| Compound | Space group | System | measured | Method | Atomic volume [Å³/atom] |
|---|---|---|---|---|---|
| La4VOSe6 | P63mc | - | - | r²SCAN | 24.5 |
| L10 FePt | P4/mmm, no. 123 | - | volume = 13.80 Å³/atom (diffraction) | DFT-LDA | 13.1 |
| RbLiTe | P4/nmm | - | - | r²SCAN | 32.6 |
| Hf2 O7 Pb1 Zr1 | P2_1/m, no. 11 | - | - | GGA-PBEsol | 14.4 |
| RbAuSe2 | P4/mbm | - | - | r2SCAN+rVV10 | 28.9 |
| BaZr12C9O6 | C2/m | - | - | r²SCAN | 14.6 |
| CaScAu2Ga2 | P-3m1 | at 8 GPa | - | HSE | 18.5 |
| ScPdGa | P-6m2 | - | - | HSE | 17.5 |
| RbGaSe3 | P21/c | - | - | r2SCAN+rVV10 | 30.3 |
| alpha-quartz GeO2 | P3121 | - | volume = 13.53 Å³/atom (diffraction) | HSEsol | 13.6 |
| B6 Co12 Sc1 | R-3m, no. 166 | - | - | r²SCAN | 9.6 |
| ordered Bi2Te1.5Se0.5S | Cm, no. 8 | - | - | HSE06+D3 | 30.7 |
| Ag2 Ca3 Sb4 Zn2 | P-3m1, no. 164 | - | - | r2SCAN+rVV10 | 25.4 |
| Ni2 Sn1 Ti1 | Fm-3m, no. 225 | - | volume = 14.11 Å³/atom (diffraction) | MACE-MPA-0 (machine-learned potential) | 14.3 |
| CaCrH6 | R-3 | - | - | HSE | 8.6 |
| Ag1 Ba2 P1 | Fm-3m, no. 225 | - | - | HSE | 31.4 |
| At1 Br4 Na5 | C2/m, no. 12 | - | - | r2SCAN+rVV10 | 27.7 |
| Co2 Cu1 F9 | C2, no. 5 | - | - | r2SCAN+U | 13.5 |
| In1 La1 Pt4 | Cmmm, no. 65 | - | - | r²SCAN | 19.6 |
| Al5 Co1 Cu3 Ni1 | P4mm, no. 99 | - | - | GGA-PBEsol | 12.3 |
| Sc2Ni11AuIn2 | I4/mmm | - | - | GGA-PBEsol | 12.8 |
| K1 Mo1 Na1 S4 | P2_1/m, no. 11 | - | - | r2SCAN+rVV10 | 26.0 |
| Al1 Sb1 | F-43m, no. 216 | +2% biaxial strain in the (111) plane | unstrained Al1 Sb1 (F-43m): volume = 28.86 Å³/atom (diffraction) | PET-OMat-S+D3(BJ) (machine-learned potential) | 30.0 |
| ordered ScCu2Al1.5Ga1.5 | P6/mmm, no. 191 | 1 + 1 superlattice | - | PET-OMAD-S (machine-learned potential) | 15.3 |